Calculated properties

Q: What does DFT-r2SCAN give for LaCm₄N₅ in I4?
A: The energy above the ground-state hull is 17 meV atom⁻¹, the E_coh is 5.85 eV per atom, the density of states at the Fermi energy is 0.03 per eV per atom, the bare electronic specific heat coefficient γ is 0.08 ×10⁻⁴ k_B/K per atom, the density ρ is 11.99 g cm⁻³ and the M_tot is 28 μB per formula unit.

Task: estimate the PBEsol+DMFT result for ordered Zr₀.₅Ti₀.₅As in R3̄m.
Answer: coefficient of the T-linear term in the electronic heat capacity 3.838 mJ/(mol K²)

Task: estimate the DFT-r2SCAN result for ZnNbO₃F in C2/m.
Answer: constant-volume heat capacity at 50 K 18.0 J/(mol K), constant-volume heat capacity at 100 K 53.4 J/(mol K), constant-volume heat capacity at 200 K 96.6 J/(mol K), constant-volume heat capacity at 298 K 117.0 J/(mol K), constant-volume heat capacity at 600 K 138.6 J/(mol K) and constant-volume heat capacity at 1000 K 145.2 J/(mol K)

Task: estimate the PBEsol+DMFT at 600 K with a fixed double counting result for intermetallic Hf₂V₃Ga in P6₃/mmc (double counting: fixed, bands: pbesol, kelvin: 600).
Answer: magnetic-ion character at the poorer band edge in DMFT, set to 0 if gapless or if a wide band determines the gap 0.00 % and electronic heat capacity coefficient by DMFT 31.2 mJ/(mol K²)

Task: estimate the PBEsol+DMFT result for tin nickel sulfide (SnNi₂S₃) in P3̄m1.
Answer: coefficient of the T-linear term in the electronic heat capacity 16.122 mJ/(mol K²)

Q: What does DFT-r2SCAN give for Sc₂Rh₅B₂Sb in P4/mbm?
A: The energy above the ground-state hull is 0.0 meV atom⁻¹, the E_coh is 5.89 eV per atom, the density of states at the Fermi energy is 0.27 per eV per atom, the bare electronic specific heat coefficient γ is 6.5 mJ/(mol K²), the density ρ is 8.96 g cm⁻³ and the spin-orbit-corrected formation energy per atom is -0.863 eV per atom.

Q: What does DFT-r2SCAN give for barium gold arsenide (BaAu₄As₃) in P4/mmm?
A: The energy above the ground-state hull is 152 meV atom⁻¹, the E_coh is 3.33 eV per atom, the density of states at the Fermi energy is 0.27 per eV per atom, the bare electronic specific heat coefficient γ is 5.12 mJ/(mol K²), the density ρ is 10.77 g cm⁻³ and the spin-orbit-corrected formation energy per atom is -0.275 eV per atom.

Q: What does r2SCAN, quasi-harmonic to first order, at constant pressure, with the electrons' part, if any give for CaC2-type YC₂?
A: The heat capacity at constant pressure at 300 K (r2SCAN) is 57.0 J/(mol K).

Q: What does PBEsol+DMFT give for MnP-type PdSi (-2.4% [001] uniaxial strain)?
A: The coefficient of the T-linear term in the electronic heat capacity is 0.982 mJ/(mol K²).

Q: What does PBEsol+DMFT give for intermetallic ZrTi₇Au₂Ag₂ in I4mm (biaxial ε_∥ = +1.5%, (001) plane)?
A: The coefficient of the T-linear term in the electronic heat capacity is 14.40 mJ/(mol K²).

Q: What does PBEsol+DMFT give for Cr3Ge in Pm-3n (-4.5% biaxial strain in the (111) plane)?
A: The coefficient of the T-linear term in the electronic heat capacity is 8.644 mJ/(mol K²).

Q: What does PBEsol+DMFT give for intermetallic MnFe₆Ga in P6̄m2?
A: The coefficient of the T-linear term in the electronic heat capacity is 101.28 mJ/(mol K²).

Task: estimate the DFT-r2SCAN result for Nb7B6C3 in Cmmm.
Answer: constant-volume heat capacity at 50 K 22 J/(mol K), constant-volume heat capacity at 100 K 93 J/(mol K), constant-volume heat capacity at 200 K 205 J/(mol K), constant-volume heat capacity at 298 K 277 J/(mol K), constant-volume heat capacity at 600 K 360 J/(mol K) and constant-volume heat capacity at 1000 K 384 J/(mol K)

Task: estimate the DFT-r2SCAN result for manganese tin sulfide (Mn₂SnS₄) in Cmmm.
Answer: 50 K vibrational entropy 19.6 J/(mol K), 100 K vibrational entropy 67.2 J/(mol K), 200 K vibrational entropy 154.0 J/(mol K), 298 K vibrational entropy 215.6 J/(mol K), 600 K vibrational entropy 332.5 J/(mol K) and 1000 K vibrational entropy 420.7 J/(mol K)

Task: estimate the r2SCAN+rVV10 result for Cs2ThBr5Cl in I4mm.
Answer: 50 K vibrational entropy 132.3 J/(mol K), 100 K vibrational entropy 250.2 J/(mol K), 200 K vibrational entropy 392.4 J/(mol K), 298 K vibrational entropy 478.8 J/(mol K), 600 K vibrational entropy 633.6 J/(mol K) and 1000 K vibrational entropy 747.9 J/(mol K)

Q: What does r2SCAN+rVV10 give for intermetallic AgIn₆Bi₂ in P2₁/c?
A: The energy above the ground-state hull is 80 meV atom⁻¹, the E_coh is 2.64 eV per atom, the density of states at the Fermi energy is 0.45 per eV per atom, the bare electronic specific heat coefficient γ is 9.54 mJ/(mol K²), the density ρ is 8.47 g cm⁻³ and the spin-orbit-corrected formation energy per atom is 0.047 eV per atom.

Task: estimate the r2SCAN+rVV10 result for amorphous Hf₀.₅₉Si₀.₄₁O₁.₁₅N₀.₅₇ (remark: a learned potential made the glass).
Answer: S_vib(300 K) 2.10 k_B per atom and E_ZPE 83.8 meV atom⁻¹

Q: What does DFT-r2SCAN give for Nb₂Cr₄Ge₃C₃ in C2/c?
A: The energy above the ground-state hull is 26 meV atom⁻¹, the E_coh is 5.32 eV per atom, the density of states at the Fermi energy is 0.51 per eV per atom, the bare electronic specific heat coefficient γ is 14.4 mJ/(mol K²) and the density ρ is 7.23 g cm⁻³.

Task: estimate the DFT-r2SCAN result for AuSn4 with Fe on 1 of 4 Au sites.
Answer: relative volume change upon formation from the pure elements -1.55 %, formation enthalpy ΔH_f -0.0337 eV/atom and energy above competing phases 0.0434 eV/atom

Q: What does PET-OMat, anharmonic (SCPH), at 300 K, on a structure that the potential relaxed and DFT didn't give for alpha′-FeCo (temperature: 300)?
A: The V(300 K) from SCPH with an ML potential is 11.59 Å³ per atom and the SCPH vibrational entropy S_vib at 300 K (MLIP) is 54.8 J/(mol K).
In experiments on FeCo (Pm-3m), the volume is 11.66 Å³/atom (diffraction).

Q: What does DFT-r2SCAN give for intermetallic Ba₂Ag₂Zn in C2/m?
A: The energy above the ground-state hull is 18 meV atom⁻¹, the E_coh is 2.51 eV per atom, the density of states at the Fermi energy is 0.62 per eV per atom, the bare electronic specific heat coefficient γ is 7.25 mJ/(mol K²) and the density ρ is 5.77 g cm⁻³.

Task: estimate the DFT-r2SCAN result for Zr4Mn7Ge6 in Im-3m.
Answer: energy above the ground-state hull 98 meV atom⁻¹, E_coh 4.50 eV per atom, density of states at the Fermi energy 0.57 per eV per atom, bare electronic specific heat coefficient γ 22.8 mJ/(mol K²) and density ρ 7.27 g cm⁻³

Q: What does DFT-r2SCAN give for ThFePN in P4/nmm?
A: The energy above the ground-state hull is 0.0 meV atom⁻¹, the E_coh is 6.02 eV per atom, the density of states at the Fermi energy is 0.04 per eV per atom, the bare electronic specific heat coefficient γ is 0.36 mJ/(mol K²), the density ρ is 8.11 g cm⁻³ and the spin-orbit-corrected formation energy per atom is -1.320 eV per atom.

Q: What does PBEsol+DMFT give for intermetallic GdNb₂Al₄ in I4/mmm?
A: The coefficient of the T-linear term in the electronic heat capacity is 10.318 mJ/(mol K²).

Q: What does PET-OMAD-S (machine-learned potential) give for Ga₂Al₂As₃Bi in Cmm2?
A: The lowest ω_opt(Γ) (< 0 if imaginary) is 50.18 cm⁻¹, the average linear thermal expansion coefficient at 300 K is 3.640 ppm/K, the thermodynamic Grüneisen parameter γ_th at 300 K is 0.401, the heat capacity at constant pressure (300 K) is 184.80 J/(mol K) and the absolute entropy at 298.15 K is 275.52 J/(mol K).

Task: estimate the r2SCAN+U+rVV10 result for CrTa2F12 in P-1.
Answer: constant-volume heat capacity at 50 K 82 J/(mol K), constant-volume heat capacity at 100 K 168 J/(mol K), constant-volume heat capacity at 200 K 260 J/(mol K), constant-volume heat capacity at 298 K 304 J/(mol K), constant-volume heat capacity at 600 K 352 J/(mol K) and constant-volume heat capacity at 1000 K 366 J/(mol K)

Task: estimate the DFT-r2SCAN result for intermetallic Sc₂MoAl₃ in R3̄m.
Answer: energy above the ground-state hull 0.0 meV atom⁻¹, E_coh 4.54 eV per atom, density of states at the Fermi energy 0.52 per eV per atom, bare electronic specific heat coefficient γ 7.32 mJ/(mol K²) and density ρ 4.08 g cm⁻³

Task: estimate the DFT-r2SCAN result for intermetallic Ta₂Ni₂Rh in P4/mbm.
Answer: energy above the ground-state hull 21 meV atom⁻¹, E_coh 6.52 eV per atom, density of states at the Fermi energy 0.34 per eV per atom, bare electronic specific heat coefficient γ 3.95 mJ/(mol K²), density ρ 13.8 g cm⁻³ and spin-orbit-corrected formation energy per atom -0.389 eV per atom

Task: estimate the r2SCAN+U result for silver manganese fluoride (Ag₂MnF₆) in P3̄.
Answer: 50 K vibrational entropy 42.3 J/(mol K), 100 K vibrational entropy 101.7 J/(mol K), 200 K vibrational entropy 197.1 J/(mol K), 298 K vibrational entropy 269.1 J/(mol K), 600 K vibrational entropy 412.2 J/(mol K) and 1000 K vibrational entropy 523.8 J/(mol K)

Q: What does DFT-PBEsol give for indium gallium aluminum phosphide (InGa₂Al₂P₅) in I4̄m2?
A: The lowest ω_opt(Γ) (< 0 if imaginary) is 65.57 cm⁻¹, the average linear thermal expansion coefficient at 300 K is 3.433 ppm/K, the thermodynamic Grüneisen parameter γ_th at 300 K is 0.498, the heat capacity at constant pressure (300 K) is 215.7 J/(mol K) and the absolute entropy at 298.15 K is 262.8 J/(mol K).

Task: estimate the r2SCAN+rVV10 result for PtO₂N₂ in R3̄m.
Answer: constant-volume heat capacity at 50 K 26.5 J/(mol K), constant-volume heat capacity at 100 K 50.0 J/(mol K), constant-volume heat capacity at 200 K 76.5 J/(mol K), constant-volume heat capacity at 298 K 92.5 J/(mol K), constant-volume heat capacity at 600 K 110.0 J/(mol K) and constant-volume heat capacity at 1000 K 117.0 J/(mol K)

Q: What does PBEsol+DMFT give for a (110) slab of indium nickel antimonide (InNiSb) in F4̄3m (6.6-Å-thick slab)?
A: The coefficient of the T-linear term in the electronic heat capacity is 4.476 mJ/(mol K²).